{"formula": "AgSnSeF", "sg": "P4/nmm, tetragonal", "xc": "HSE06 with spin–orbit coupling", "900 K conductivity-to-relaxation-time ratio (undoped) [×10¹⁸ per Ω m s]": 0.0020}
{"formula": "Ca2VN3", "sg": "Cmc21, orthorhombic", "xc": "r2SCAN", "bulk-to-shear modulus ratio": 2.45, "longitudinal wave velocity [km s⁻¹]": 7.28, "speed of sound (transverse waves) [km s⁻¹]": 3.74, "mean sound speed [km s⁻¹]": 4.19, "θD [K]": 505, "amorphous limit of the lattice thermal conductivity [W/(m·K)]": 1.3}
{"formula": "ordered CaAuGa0.5Al1.5", "sg": "Cm, monoclinic", "xc": "r2SCAN", "absorption cross section per unit volume of a small sphere in water from 400 to 700 nm [μm²/μm³]": 13, "absorption cross section per unit volume of a small sphere in water from 700 to 1350 nm [μm²/μm³]": 6.6}
{"formula": "LuCoGa5", "sg": "P4/mmm", "xc": "r2SCAN", "position of the reflectivity dip [nm]": 610, "reflectivity at the bottom of the spectral dip [%]": 51}
{"formula": "2H-MoS2", "sg": "P63/mmc", "case": "Cl on S's site next to Re on Mo's site", "xc": "HSE06", "remark": "shallow levels aren't counted", "highest stable charge state q_max [e]": 2, "lowest stable charge state [e]": 0}
{"formula": "ordered Ba0.5Sr0.5AuGa", "sg": "P-3m1, trigonal", "xc": "r2SCAN", "theoretical band gap including spin-orbit coupling [eV]": 0.00}
{"formula": "Ca4IrO6", "sg": "R-3c, rhombohedral", "xc": "r²SCAN+rVV10", "K0 [GPa]": 125}
{"formula": "CaPtPdGa2", "sg": "P4/nmm, tetragonal", "case": "Va_Ga^{×} (5-fold site), simulation box of 30 atoms", "xc": "r2SCAN", "density of states N(E) averaged over approximately EF ± 0.4 eV [states/eV per atom]": 0.409}
{"formula": "MoSeS on MoSTe", "xc": "HSE06 with r²SCAN's spin-orbit shift", "theoretical band gap of MoSTe [eV]": 1.49, "theoretical band gap of MoSeS [eV]": 1.94}
{"formula": "Ba3Zn2", "sg": "P4/mbm, tetragonal", "xc": "r2SCAN", "electron population outside the atomic regions per formula unit": 0.16}
{"formula": "KScS2", "sg": "P-3m1", "xc": "SCAN", "volume [Å^3/atom]": 23.1, "experimental value": "KScS2 (R-3m): volume 22.76 Å³/atom (292 K, diffraction)"}
{"formula": "Bi2O2Se", "sg": "I4/mmm, tetragonal", "xc": "r2SCAN", "a-axis length [angstrom]": 3.893, "c-axis lattice parameter [angstrom]": 12.287, "experimental value": "a = 3.891, c = 12.213 Å (diffraction)"}